DFT results

- TaNb2W3 (P4/mmm, No. 123): HISS+SOC average volume per atom 16.7 Å^3/atom
- CuH (P6_3mc, No. 186): DFT (PBE) average volume per atom 8.1 Å^3/atom; vs measured: volume = 8.36 Å³/atom (diffraction)